Computed values

MACE-MPA-0 (machine-learned potential) run on Pd5Ge (#12) finished: cell volume per atom = 15.4 Å³/atom
r2SCAN run on Ti2Pt9Sb (P4/mmm) finished: cell volume per atom = 15.6 Å³/atom
r2SCAN run on Y6Ru5Pt (#71) finished: cell volume per atom = 19.7 Å³/atom
r2SCAN run on LaIrSn3 (I4mm) finished: cell volume per atom = 25.3 Å³/atom
r2SCAN run on Ca2AgZn (#123) finished: cell volume per atom = 24.7 Å³/atom
HSE06+D3 run on cubic CdS (#216) finished: cell volume per atom = 24.5 Å³/atom; vs measured: volume 24.81 Å³/atom (diffraction)
r2SCAN run on Nb2PtAl3 (#194) finished: cell volume per atom = 15.6 Å³/atom
r²SCAN+U run on Li5CrF8 (#65) finished: cell volume per atom = 9.8 Å³/atom
r²SCAN+rVV10 run on Hf2ZrS6 (#12) finished: cell volume per atom = 23.1 Å³/atom
SevenNet-0+D3(BJ) (machine-learned potential) run on Cd2HgSeTeS (#5) finished: cell volume per atom = 29.5 Å³/atom
r²SCAN+rVV10 run on ZnIn2Se3Te (#82), substitutionally disordered alloy finished: cell volume per atom = 28.5 Å³/atom
PBEsol run on Li2LuYSe4 (#10) finished: cell volume per atom = 21.8 Å³/atom
r2SCAN run on K2NiH5 (#123) finished: cell volume per atom = 15.3 Å³/atom
r2SCAN run on GdRhIn (#189) finished: cell volume per atom = 21.5 Å³/atom; vs measured: volume 21.29 Å³/atom (diffraction)
r²SCAN+rVV10 run on BiHfTe (#166) finished: cell volume per atom = 29.7 Å³/atom
r2SCAN run on Na2Pd3O4 (#71) finished: cell volume per atom = 12.2 Å³/atom
PBEsol run on Ag3Cu2NiIn2 (#160) finished: cell volume per atom = 15.6 Å³/atom
r2SCAN run on TaNbO5 (Cc) finished: cell volume per atom = 13.0 Å³/atom
MACE-MPA-0 (machine-learned potential) run on TiFe4Ir (#216) finished: cell volume per atom = 12.8 Å³/atom
r²SCAN+rVV10 run on Sn2Se2S (Cmc21) finished: cell volume per atom = 24.9 Å³/atom
PBEsol run on Cu3Ag3Al2 (#11), superlattice period 2 + 2 finished: cell volume per atom = 14.2 Å³/atom
r²SCAN+rVV10 run on RbCr5Te8 (C2/m) finished: cell volume per atom = 27.1 Å³/atom
r2SCAN run on MnCoAlSi (#47) finished: cell volume per atom = 11.1 Å³/atom
r2SCAN run on BaZr3N4 (P63/mmc) finished: cell volume per atom = 13.8 Å³/atom